Computed values

Co1 Ge1 Ni1 Si1 in #31, lattice fixed to that of IrNiGeSi | r2SCAN | electron-phonon mass enhancement parameter λ 0.274 | electron MFP at 300 K 7.082 nm
MnCoRuSb in F-43m | r2SCAN | ⟨q_Bader⟩(Mn) 0.70 e | ⟨q_Bader⟩(Co) -0.08 e | ⟨q_Bader⟩(Ru) -0.80 e | ⟨q_Bader⟩(Sb) 0.18 e
Ag2 Ba1 Mg1 O8 V2 in #147 | r2SCAN | αe 8.05 | Fröhlich coupling constant α for holes 7.08 | mean LO phonon frequency ωLO 35 meV
C₁₃H₉BrN₂ in #2 | r2SCAN+rVV10 | electron effective mass perpendicular to the ac plane 0.42 m0 | conduction-band effective mass at 4° from the a axis 2.2 m0 | electron mass 5° off the ab-plane normal 7.8 m0
YScTe₂ (yttrium scandium telluride) in #51, start: r²SCAN | G₀W₀@r2SCAN | G0W0 electron lifetime at 2 eV 1.8 fs | electron λ_inel (2 eV, G₀W₀) 0.4 nm | electron λ_inel (5 eV, G₀W₀) 0.5 nm
La-Ru-Ga compound La₃RuGa in #62 | r2SCAN | bare plasma frequency ωpl 1.84 eV | rms Fermi velocity ⟨v_F²⟩^(1/2) 2.43 ×10⁵ m/s | product of resistivity and mean free path 38.9 ×10⁻¹⁶ Ω m² | minimum unscreened plasma frequency 1.42 eV | largest principal value of ωp 2.38 eV | resistivity–mean free path product along the best axis 23.8 ×10⁻¹⁶ Ω m²
MgIn₂O₄ (magnesium indium oxide) in #64 | mBJ | CBM effective mass 0.32 m0
TmNiB₄ (thulium nickel boride) in #55, (010) surface, outermost layer 2 B, subsurface Tm | r2SCAN | mean in-plane tensile surface stress 2.4 N/m
Na₂Mn₂O₃ (sodium manganese oxide) in #96 | r2SCAN+U | CBM effective mass 0.48 m0
Cr₈P₅ (chromium phosphide) in #38 | r2SCAN (remark: metallic, and in good metals electrons carry most of the heat) | B/G ratio 1.27 | P-wave velocity VP 5.76 km s⁻¹ | transverse elastic wave velocity vt 3.57 km s⁻¹ | vm 3.93 km s⁻¹ | Debye temperature 490 K | minimal lattice thermal conductivity (k_min) 1.3 W/(m K)
Zn-Ga compound Zn₅Ga₄ in #139 | r2SCAN | ⟨q_Bader⟩(Zn) 0.01 e | ⟨q_Bader⟩(Ga) -0.01 e
SrCa3Te2S2 in Cmmm, +0.75% biaxial strain in the (001) plane | r2SCANh+SOC | computed minimum direct band gap 2.637 eV
Mg12ZnIn3 in P4/mmm | r2SCAN | zinc 3d density of states at the Fermi energy per eV per zinc atom 0.005 | indium 5s density of states at the Fermi energy per eV per indium atom 0.055 | indium 5p density of states at the Fermi energy per eV per indium atom 0.60
Na₂CrCl₄ (sodium chromium chloride) in #14 | HSE06 | computed electronic band gap 3.48 eV
Ag2 Ca1 S1 Si1 Te3 in #8 | MACE-MPA-0 (machine-learned potential) | enthalpy of formation -0.53 eV/atom
α-quartz SiO₂ in #154 | rigid-ion Morse (force field) (remark: without LO-TO splitting) | highest optical phonon frequency at Γ 1052 1/cm [lab value: highest zone-centre phonon = 1157 cm⁻¹ (1.5 K, infrared reflectivity fit)]
Ni2InSn in Pmmn | r2SCAN | average volume of nickel atoms by Bader partitioning 14.6 Å3 | average volume of indium atoms by Bader partitioning 19.4 Å3 | average volume of tin atoms by Bader partitioning 19.9 Å3
Ru₂P (ruthenium phosphide) in #62 | r2SCAN | enthalpy of formation -0.44 eV/atom
ThIr₅(101̄0)/HfN(100) interface | r2SCAN+rVV10 | W_sep 3.60 J/m² | shortest interfacial contact distance 2.12 angstrom | contact potential difference V_CPD 3.46 eV
Sr-Au-Sn compound Sr₂Au₂Sn₃ in #63 | r2SCAN | D(EF) 0.34 per eV per atom
KZn₄P₃ (potassium zinc phosphide) in #166, point defect Kᵢ | r2SCAN with HSE06 band edges (remark: further charges may be stable) | number of unpaired electrons in the +1 charge state 0.00 | number of unpaired electrons in the 0 charge state 1
TlCo₂O₄ (thallium cobalt oxide) in #10 | r2SCAN+U | energy above hull (E_hull) 163 meV atom⁻¹ | ρ_calc 7.09 g/cm3 | SOC-corrected formation energy -0.975 eV/atom
paratellurite (TeO₂), electrons as charge carriers | r2SCAN + spin-orbit coupling | Seebeck coefficient at 300 K and a carrier concentration of 1e+18 cm⁻³ -658 μV K⁻¹ | Seebeck coefficient at 300 K and a carrier concentration of 1e+19 cm⁻³ -460 μV K⁻¹ | Seebeck coefficient at 300 K and a carrier concentration of 1e+20 cm⁻³ -265 μV K⁻¹ | Seebeck coefficient at 300 K and a carrier concentration of 1e+21 cm⁻³ -96 μV K⁻¹
D03 Mn₃Ga, (111) in-plane biaxial strain of +1% | r2SCAN | magnetic moment 0.95 μB per atom [lab value: Mn3Ga (cubic D0_3, Fm-3m): saturation moment per atom = 0.133 μB (film, 300 K, on V-buffered MgO, possible atomic disorder)]